| Compound | Symmetry | Case | Theory | Remark | Result | observed |
|---|---|---|---|---|---|---|
| AlNiF<sub>6</sub> | C2/m | using the PtAlF<sub>6</sub> cell parameters | r2SCAN+rVV10 | - | mean distance to the nearest neighbour 1.819 Å; mean distance from the Ni site to its 6 nearest neighbours 1.954 Å | - |
| c-Zr<sub>3</sub>N<sub>4</sub> | I-43d | - | DFT (r2SCAN) | - | volume 11.1 Å³ per atom | volume = 10.94 Å³/atom (diffraction) |
| PbRe2O8 | P31m | - | DFT (r2SCAN) | - | volume 15.8 Å³ per atom | volume = 15.33 Å³/atom (diffraction) |
| Pt<sub>8</sub>La<sub>2</sub>Ge | Amm2 | - | DFT (r2SCAN) | - | electrons per atom (filled shells, Ge 4s) 1.4; band centre from the Fermi level (filled shells, Ge 4s) -9.82 eV; electrons per atom (filled shells, Ge 4p) 2.8; band centre from the Fermi level (filled shells, Ge 4p) -4.28 eV | - |
| Ba5Mg | P4/mmm | - | DFT (PBEsol) | - | volume 52.2 Å³ per atom | - |
| zinc-blende GaSb | - | Ga-vacancy pair (GaSb–VSb) | hybrid DFT (HSE06) | Ga_Sb–v_Sb(-3) can rearrange into a lower defect; the host may rearrange around Ga_Sb–v_Sb(-3); Ga_Sb–v_Sb can rearrange into a lower defect | metastable transition level above valence band (-2/-3) 0.55 eV; metastable transition level below conduction band (-2/-3) 0.21 eV | - |
| PdTl<sub>2</sub>As<sub>2</sub>Se<sub>5</sub> | C2/c | (110) facet | r2SCAN+rVV10 | perhaps lowered by a distortion | surface energy 0.22 J/m² | - |
| LaTiSbO6 | Pna21 | - | hybrid DFT (HSE06) | - | calculated band gap 4.35 eV | - |